Computed values

r2SCAN gives La5Co2Zn in I4/mcm a volume dependence of the magnetic moment, ∂ln m/∂ln V of 2.30 and an inverse volume compressibility of 35.9 GPa. PBEsol predicts that NiSi (nickel monosilicide) in C2/m has a volume per atom of 12 Å^3/atom. Measurements on NiSi (Pnma) find a volume of 12.10 Å³/atom (diffraction). HSE06 gives a TaPd6Cu5(010) slab in Cmmm (5.9 Å film) (remark: doubtful: it includes the strain energy of another functional's geometry) a surface energy γ of 1.4 J/m². r2SCAN gives PbVOF5 in Pbcm a me* (DOS) of 21 mₑ, a Nc at 300 K of 2.4e+21 cm^-3, an energy separation between the two lowest conduction bands of 0.00 eV, a hole effective mass mp* of 1.0 mₑ, a valence-band density-of-states effective mass of 2.0 mₑ and an effective valence band density of states (300 K) of 7e+19 cm^-3. r2SCAN+U gives cubic perovskite AgNiF3 in Pm-3m a ΔE_hull of 27 meV per atom and a calculated density of 6.03 g/cc. r2SCAN+rVV10 gives the (01-12) surface of La8GeAs3Se4 in R-3m (ending in La4As2Se2 over La4GeAsSe2) a vacuum work function of 2.7 eV. r2SCAN+rVV10 predicts that La4AsSeS2 in P2/m has an elastic modulus c11 of 136 GPa, an elastic modulus c12 of 42.7 GPa, an elastic modulus c13 of 61.5 GPa, an elastic modulus c22 of 136 GPa, an elastic modulus c23 of 61.7 GPa and an elastic modulus c33 of 114 GPa. r2SCAN gives HfTi2Ni3PdAs4 in Pm an intraband plasma frequency of 0.97 eV, an RMS Fermi velocity of 1.89 ×10⁵ m/s, a ρ·λ of 109 ×10⁻¹⁶ Ω m², a plasma frequency along the direction where it is lowest of 0.73 eV, an ωp,max of 1.15 eV and a ρλ product along the best axis of 82.1 ×10⁻¹⁶ Ω m². r2SCAN+rVV10 predicts that Rb2Li3I5 in C2/m has an electron m* at 2° relative to the a axis of 0.31 mₑ, an electron effective mass me* along the b direction of 0.33 mₑ and an electron effective mass me* at 2° from the (001) normal of 0.34 mₑ. HSE06 with spin–orbit coupling gives LaAsP4 in P21/m an undoped electrical conductivity over relaxation time along the third principal axis at 600 K of 0.0074 ×10¹⁸ per Ω m s and an undoped electrical conductivity over relaxation time along the third principal axis at 900 K of 0.12 ×10¹⁸ per Ω m s. mTASK predicts that RbInS2 in R-3m has a harmonic average of the effective mass of holes over crystal directions of 0.805 mₑ. r2SCAN with HSE06 band edges predicts that a vacant Si site (VSi) in MgSiP2 (magnesium silicon phosphide) in Pna21 (remark: further charges may be stable) has a no. of unpaired electrons for defect charge +2 of 0.00, a no. of unpaired electrons for defect charge +1 of 1, a no. of unpaired electrons for defect charge 0 of 0.00, a no. of unpaired electrons for defect charge -3 of 1 and a no. of unpaired electrons for defect charge -4 of 0.00. r2SCAN predicts that Gd2YTaO7 in Cmcm has a me* (DOS) of 5.9 mₑ, a Nc at 300 K of 3.6e+20 cm^-3, a splitting between the lowest CB and the next like-spin CB of 0.00 eV, a hole effective mass mp* of 2.0 mₑ, a valence-band density-of-states effective mass of 2.2 mₑ and an effective valence band density of states (300 K) of 8.3e+19 cm^-3. r2SCAN predicts that KCuThS3 in Cmcm has a volume per atom of 25 Å^3/atom. r2SCAN predicts that La4Co3 in R-3m has a modulus of elasticity in shear of 20.1 GPa, a Young's modulus of elasticity of 52.2 GPa, a Poisson's ratio (μ) of 0.30, a calculated density of 6.93 g/cc, an inverse volume compressibility of 43.9 GPa and an AU of 2.7. HSE06+BSE gives CsLuZnF6 in P312 (on the lattice of CsScZnF6) (remark: doubtful) a binding energy Eb of the lowest-energy direct exciton of 3.238 eV, a photon energy of the first optically allowed exciton resonance of 4.911 eV and a refractive index at 589 nm including excitonic effects of 1.525. r2SCAN+rVV10 predicts that NbAs (103) on top of Ru2Si (001) has a work of separation (WoS) of 2.87 J/m², a minimum atom–atom distance between film and substrate of 2.40 Å and a work function difference (film minus the substrate) of 0.23 eV. MACE-MPA-0 (machine-learned potential) gives Zr5Nb in C2/m a lowest ω_opt(Γ) (< 0 if imaginary) of 37.98 cm^-1. r2SCAN+rVV10 gives Ga3Br5 in C2/m a calculated direct gap Eg^dir of 2.27 eV. r2SCAN predicts that monoclinic SrBiO3 has a calculated density of 7.38 g/cc, an energy relative to competing phases of -4 meV per atom and a crystal binding energy relative to isolated atoms of 4.49 eV per atom. r2SCAN with HSE06 band edges gives a native Zn interstitial (Zn_i) in Sr2ZnO3 in Pnma (remark: further charges may be stable) a zero-phonon line energy E_ZPL for capture of a hole by the defect with charge +1 of 3.31 eV, a lattice relaxation energy for hole capture by the +1 charge state of 1.06 eV, a ⟨ħω⟩ (h⁺ capture, initial q = +1) of 48 meV, a lower limit of the Huang-Rhys parameter for hole capture at q = +1 of 22.1 and a vertical emission energy for radiative hole capture by the +1 state of 2.25 eV. r2SCAN gives Nb2Si in P-62m a L* of 81, a CIE 1976 a* coordinate of -5, a b* value of 9 and a chroma C* of 10. r2SCAN shifted to the HSE06 gap gives BiRhO3 in R3c a no(589 nm) of 3.55 and a refractive index along the c axis at 589 nm of 3.31. r2SCAN+rVV10 gives Y5BTe2 in Pbam a spin contribution to the total magnetic moment with SOC of 0.99 μB per formula unit.